Al2O3 (R-3c): calculated and measured properties

Lattice thermal conductivity at 300 K: calculated: Boltzmann equation in PET-MAD, on a structure that the potential relaxed and DFT didn't, by the Boltzmann equation in a learned potential 31.1 W/(m K) | lab: 30 W/(m K) (thermal conductivity, α, 298 K)
Thermal expansion at 300 K: calculated: a learned potential, quasi-harmonic to first order, on a structure that the potential relaxed and DFT didn't 5.3 10⁻⁶/K | lab: 6.7 10⁻⁶/K (sapphire)
Band gap: calculated: r2SCAN+rVV10 7.19 eV; hybrid DFT (HSE06) 8.21 eV; dielectric-dependent hybrid r2SCAN 10.28 eV | lab: 8.7 eV (hR10, ceramic, >99% purity)
Grüneisen parameter at 300 K: calculated: a learned potential, quasi-harmonic to first order, on a structure that the potential relaxed and DFT didn't 1.32 | lab: 1.27 (α-Al2O3, 298 K); 1.32 (corundum, 298 K); 1.34 (300 K, from measured expansion)
Heat capacity at 300 K: calculated: a learned potential, quasi-harmonic to first order, at constant pressure, on a structure that the potential relaxed and DFT didn't 78.5 J/(K mol Al2O3) | lab: 79 J/(mol K) (heat capacity, 298.15 K, evaluated compilation)